Computed values

The (11-20) surface of IrCo$_{3}$ in P-6m2, No. 187 (5.2 Å film) was studied in r2SCAN, where its net moment equals 1.58 μB/atom. Within r2SCAN+rVV10, MgMnTe$_{2}$ in P3m1, No. 156 is found to have a gain of the lowest order found, collinear or not, over the try's own of 7.7 meV per magnetic atom, a gain of a non-collinear order with the crystal held of 6.8 meV per magnetic atom, an angle between the nearest spins that lie on no one line of 120 °, a gain of a non-collinear order over the lowest collinear one of 6.5 meV per magnetic atom, a gain of a non-coplanar order over the lowest flat or collinear one of 0.0 meV per magnetic atom and a lead of the lowest order, collinear or not, over parallel spins of 69 meV per magnetic atom. Experiment gives Li2SiO3 (Cmc21) a = 9.36, b = 5.395, c = 4.675 Å (diffraction, on the paper's own axes). Li$_{2}$SiO$_{3}$ (dilithium metasilicate) in Cmc2$_{1}$, No. 36 was studied in r2SCAN+D3, where its lattice constant a equals 9.297 Å, its lattice constant b equals 5.327 Å and its lattice constant c equals 4.636 Å. Within r2SCAN+rVV10, Tl$_{2}$Pa$_{3}$Se$_{8}$ in C2/m, No. 12 is found to have a field gradient Vzz (Tl) of -5.90 ×10²¹ V/m² and a field gradient's asymmetry (Tl) of 0.66. InAl$_{2}$P$_{3}$ in P3m1, No. 156 (+1% biaxial strain in the (0001) plane) was studied in GFN1-xTB (tight binding), where its energy relative to the unstrained cell equals 1.875 meV/atom and its mean in-plane stress, positive in tension equals 1.270 GPa. Within r2SCAN, Na3Eu(CO3)3 in Ama2 is found to have an energy above hull of 0.0 meV/atom, a cohesive energy of 5.41 eV/atom and a density of 3.41 g/cm³. Ti$_{4}$RhAg in P4/mmm, No. 123 was studied in r2SCAN, where its elastic constant (C11) equals 254 GPa, its elastic constant (C12) equals 76.6 GPa, its elastic constant (C13) equals 114 GPa, its elastic constant (C33) equals 169 GPa, its elastic constant (C44) equals 85.6 GPa and its elastic constant (C66) equals 55.3 GPa. CoCN$_{2}$ (cobalt cyanamide) in P6$_{3}$/mmc, No. 194 was studied in r2SCAN, where its mean on site force constant (Co) equals 140 N/m, its mean on site force constant (C) equals 850 N/m and its mean on site force constant (N) equals 483 N/m.